Calculated properties

Within HISS, Ti2CoIr2CuGa2 (space group #115) is found to have a calculated electronic band gap of 0.00 eV.
Rb2SnClBr5 (space group I4mm) was studied in PBEsol, where its calculated electronic band gap equals 1.23 eV.
KMg3Ti2Sb3O15 (space group #147) was studied in HSE06, where its calculated electronic band gap equals 4.81 eV.
Within rev-vdW-DF2, GaBiSe2Te (space group P3m1) (+0.8% biaxial strain in the (0001) plane) is found to have a calculated electronic band gap of 0.00 eV.
Within HSE06, LiZrNiAl (space group F-43m) is found to have a calculated electronic band gap of 1.10 eV.
LiCaN (space group #62) was studied in HSE06, where its calculated electronic band gap equals 2.43 eV.
Ca24Mg7PdO32 (space group #12) was studied in PBE0, where its calculated electronic band gap equals 3.39 eV.
K6Si2OS6 (space group P21/c) was studied in HSE06, where its calculated electronic band gap equals 4.45 eV.
ZnPtO3 (space group R3c) was studied in r²SCAN, where its calculated electronic band gap equals 1.25 eV.
Sr6SnGe2 (space group #71) was studied in HSE06, where its calculated electronic band gap equals 0.00 eV.
Within PBEsol, PdP2O6 (space group #53) is found to have a calculated electronic band gap of 1.88 eV.
Rb3CaPb2Br9 (space group P-3m1) was studied in HSE06, where its calculated electronic band gap equals 3.62 eV.
Within HSE06, NaBa4P3O (space group #140) is found to have a calculated electronic band gap of 1.47 eV.
Na2LaPuS4 (space group #10) was studied in HSE06, where its calculated electronic band gap equals 2.20 eV.
lanthanum oxysulfide (La2O2S) (space group #58) was studied in PBE0, where its calculated electronic band gap equals 4.60 eV.
beta-copper(I) tetraiodomercurate(II) was studied in r²SCAN+rVV10, where its calculated electronic band gap equals 0.88 eV. In the lab, Cu2HgI4 (I-42m) shows a band gap of 1.96 eV (film, optical measurement).
Mo6NiRh (space group Pm-3) was studied in HSE06, where its calculated electronic band gap equals 0.00 eV.
Within r²SCAN+rVV10, rubidium tetrathiomolybdate (Rb2MoS4) (space group #62) is found to have a calculated electronic band gap of 1.73 eV.
TaSiSe (space group #129) was studied in HSE06, where its calculated electronic band gap equals 0.00 eV.
Within r²SCAN, Ti3TaGa2N2 (space group P3m1) is found to have a calculated electronic band gap of 0.00 eV.
Within r²SCAN+rVV10, CH4N6 (space group #14) is found to have a calculated electronic band gap of 4.27 eV.
Ag3ZnGa3 (space group P63/m) was studied in r²SCAN, where its calculated electronic band gap equals 0.00 eV.
Within r²SCAN+rVV10, AgPuTeSe (space group #12) is found to have a calculated electronic band gap of 0.32 eV.
Tl2InPaS4 (space group #10) was studied in r²SCAN+rVV10, where its calculated electronic band gap equals 0.09 eV.